First-principles data

Crystal & Space group & System & Theory & Remark & Result \\
\hline
MnTiTeO$_6$ & P$\bar{3}$1c, #163 & - & r2SCAN+U & - & specific heat capacity at constant volume c$_V$ (T = 298 K) 0.504 J/g·K \\
BaPdCuSi$_2$ & I$\bar{4}$m2, #119 & - & DFT (r2SCAN) & - & interband contribution to ε$_2$ at 0.5 eV 42; interband contribution to ε$_2$ at 0.75 eV 21; interband contribution to ε$_2$ at 1 eV 16; interband contribution to ε$_2$ at 1.25 eV 14; interband contribution to ε$_2$ at 1.5 eV 14; interband contribution to ε$_2$ at 2 eV 9.0 \\
La$_2$Pd$_3$CuGe$_4$ & P$\bar{4}$m2, #115 & - & DFT (r2SCAN) & - & formation energy -0.80 eV/atom \\
Na$_3$ReCl$_7$ & Cm, #8 & - & hybrid DFT (HSE06) & - & theoretical energy band gap 3.18 eV \\
Zr$_2$ZnAs & P2$_1$/m, #11 & pH: 7 & a Pourbaix diagram (r2SCAN, with tabulated energies of ions and oxides) & - & Pourbaix decomposition energy at pH 7 and 0 V 2.41 eV/atom; mole fraction of constituent elements other than O and H leached or evolved as gas at 0 V, pH 7 25 %; volume of O-bearing solid corrosion products normalized to the volume of material consumed (pH 7, 0 V) 1.0 \\
MgV$_6$O$_5$F$_{19}$ & P1, #1 & - & r2SCAN+U+rVV10 & - & 3d-projected electron count per V site in the occupied bands 2.8; occupied V 3d band center relative to the valence band maximum -5.34 eV; 2p-projected electron count per O site in the occupied bands 4.6; occupied O 2p band center relative to the valence band maximum -4.33 eV; 2p-projected electron count per F site in the occupied bands 5.5; occupied F 2p band center relative to the valence band maximum -5.09 eV \\
TiSi$_3$C$_4$ & P3m1, #156 & +0.8% uniaxial strain along [0001] & GFN1-xTB (tight binding) & - & strain-induced change in total energy 0.662 meV per atom; uniaxial stress σ (positive in tension) 2.374 GPa \\
Ca$_4$PI$_5$ & C2/m, #12 & - & r2SCAN+rVV10 & - & C$_{46}$ -1.2 GPa \\
delafossite PtCoO$_2$(0001)/hexagonal WSe$_2$(0001) junction & - & - & r2SCAN+rVV10 & this method failed a lab check: work of separation & work of separation 2.12 J/m2 \\
Zr$_4$RhAl & I422, #97 & - & DFT (r2SCAN) & - & R(450 nm) 55 %; R(550 nm) 54 %; R(633 nm) 59 %; R(650 nm) 60 % \\
FePdNi & C2/m, #12 & - & hybrid DFT (HSE06) & doubtful: it relaxed to a cell whose proportions differ from the given one's by over 8% & formation energy -0.31 eV/atom \\
AgGaTe2 & I-42d & - & r2SCANh & - & total magnetic moment per atom 0.00 Bohr magnetons per atom \\
Ni$_{2}$P$_{2}$Sm & I4/mmm & - & DFT (r2SCAN) & - & G 91.1 GPa; elastic modulus 227 GPa; Poisson ratio 0.25; crystal density 7.62 g/cc; bulk modulus of elasticity 149 GPa; Ranganathan–Ostoja-Starzewski anisotropy index 0.30 \\
SrAu$_4$ & C2/m, #12 & - & DFT (r2SCAN) & - & mean Bader basin volume V$_{Bader}$ of Sr 17.7 Å^3; mean Bader basin volume V$_{Bader}$ of Au 23.4 Å^3 \\
Ba$_2$HfO$_4$ & I4/mmm, #139 & on the lattice of Ba2GeO4 & DFT-PBEsol & without LO-TO splitting & highest Γ-point phonon frequency 698 cm^-1 \\
1L-SiH/1L-GaSe & - & - & r2SCAN+rVV10 with HSE06 band edges & this method failed a lab check: barrier for holes & valence-band edge of the bottom layer above that of the top layer -0.776 eV \\